Computed values

formula, space group, case, functional, remark, result, measured
AlCsF6Mg, Imma, -, r2SCAN meta-GGA, -, centre of the filled Cs p states -4.38 eV; empty range of energy above the Cs p band 0.00 eV, -
Bi2Li3Sn, P4/mmm, -, r²SCAN+rVV10, -, density 6.83 g/cm³; energy above competing phases 49 meV/atom; cohesive energy 2.61 eV/atom; states at Fermi level 0.31 per eV per atom, -
ordered Ta0.5Nb0.5N, P4/mmm, -, vdW-DF-cx, -, volume 10.7 Å³ per atom, -
NaIn, Fd-3m, -, r2SCAN meta-GGA, -, "mean linear thermal expansion at 300 K in the full quasi-harmonic approximation by r2SCAN 41.7 10⁻⁶/K; share of the positive part of the expansion at 300 K that modes with a negative Grüneisen parameter cancel, by r2SCAN 0.0 %; product of Young's modulus and the square of r2SCAN's mean linear expansion at 300 K 49.3 J/(m³ K²)", -
Cs2ZrO3, Cmcm, -, G0W0 from r²SCAN (with r²SCAN's spin-orbit coupling added), -, theoretical least direct gap by G0W0 with spin-orbit coupling 6.09 eV; theoretical excess of the least direct gap over the band gap by G0W0 with spin-orbit coupling 0.00 eV, -
K3NaBr4, Pm-3m, -, GGA-PBEsol, -, bulk modulus 17 GPa, -
BRuZr2, P63/mmc, -, r2SCAN meta-GGA, -, lowest optical phonon at the zone centre (negative if imaginary) 66.01 cm⁻¹, -
α-Ga2O3, R-3c, "neutral Ga vacancy, 40-atom cell", GGA-PBE, -, net spin moment of the cell 2.998 μB; largest spin moment on one atom 0.403 μB, -
Cs2AgAsBr6, P4mm, -, HSE06 hybrid DFT, -, theoretical band gap 0.60 eV, -
HfN3NbTa, I4mm, -, GGA-PBEsol, -, formation energy -1.44 eV per atom, -
Ni2B2O, I4/mmm, "(101) surface, no spin", GGA-PBE, -, work function 4.26 eV, -
zinc-blende AsB, -, -, GGA-PBEsol, -, volume 13.6 Å³ per atom, volume 13.63 Å³/atom (diffraction)
F4HgK2, I4/mmm, -, r²SCAN+rVV10, without LO-TO splitting, highest zone-center phonon 417 cm⁻¹, -
Al7Be2Ca3, R-3m, -, GGA-PBEsol, -, density 2.45 g/cm³; states at Fermi level 0.39 per eV per atom, -
ordered Cd0.5Zn0.5S, P63mc, -, rev-vdW-DF2, -, hole mass (harmonic mean over directions) 0.367 m_e, -
AlB2N3, I-4m2, "(001) biaxial strain, ε = +1.6%", revPBE, -, volume 7.7 Å³ per atom, -
AgLuSn (10-11), P63mc, -, r2SCAN meta-GGA, -, surface energy 1.33 J/m², -
CoSc6Te2, P-62m, -, r²SCAN+rVV10, -, highest plasma frequency of any direction 3.06 eV; difference between the highest and the lowest plasma frequency 1.50 eV, -
A15 Mo3Al, Pm-3n, at 12 GPa, DFT-LDA, -, volume 13.9 Å³ per atom, -
BaNi2P4, I4/mmm, -, r²SCAN+rVV10, -, density 5.17 g/cm³; energy above competing phases -19 meV/atom; cohesive energy 4.52 eV/atom; states at Fermi level 0.36 per eV per atom, -
CrNbP, Pnma, -, r2SCAN meta-GGA, -, density 7.14 g/cm³; energy above competing phases -25 meV/atom; cohesive energy 5.20 eV/atom; states at Fermi level 0.36 per eV per atom, -
LiCa2Tl, Fm-3m, compare: elements, DFT-LDA, -, volume in LDA 26.09 Å³ per atom; formation energy in LDA -0.379 eV per atom, -
CsLuS2, R-3m, -, r2SCAN meta-GGA, without LO-TO splitting, highest zone-center phonon 284 cm⁻¹, -
CuLiO2, R-3m, -, r²SCAN+rVV10, -, largest atomic moment 1.01 μB; magnetisation 0.00 T; lead of parallel spins over the best other order -13 meV per magnetic atom, -
PrYFe4, F-43m, -, r2SCAN meta-GGA, -, density 7.31 g/cm³; energy above competing phases 148 meV/atom; states at Fermi level 0.78 per eV per atom, -
ordered Ge0.25Si0.75 (010), P21/m, 7.8 Å film with H-terminated surfaces, GGA-PBE, -, surface electron affinity 3.19 eV, -
La4Cu3Sb8, I-42m, -, r²SCAN+rVV10, -, density 7.29 g/cm³; energy above competing phases -2 meV/atom; cohesive energy 4.33 eV/atom; states at Fermi level 0.34 per eV per atom, -
RaBa2Br6, Immm, -, r²SCAN+rVV10, -, magnetic moment 0.00 μB per atom, -
SrZnF4, I41/a, "ion: Mn2+, site: Sr", "r²SCAN+U, scaled to measurement", -, energy of Mn²⁺'s emission from r2SCAN+U 2.47 eV, -
Si2Ta3, P4/mbm, -, "r²SCAN, for the best-conducting or the mean polarisation", above a zero of ε1 at 1.36 eV that is too damped to count, energy of the lowest plasmon for the best-conducting or the mean polarisation 21.29 eV, -
O5PbSiTi, C2/c, -, r2SCAN meta-GGA, -, formation energy -2.71 eV per atom, -
BCs3LiS4, C2/m, -, GGA-PBE, -, density 2.84 g/cm³; energy above competing phases 39 meV/atom; cohesive energy 3.50 eV/atom, -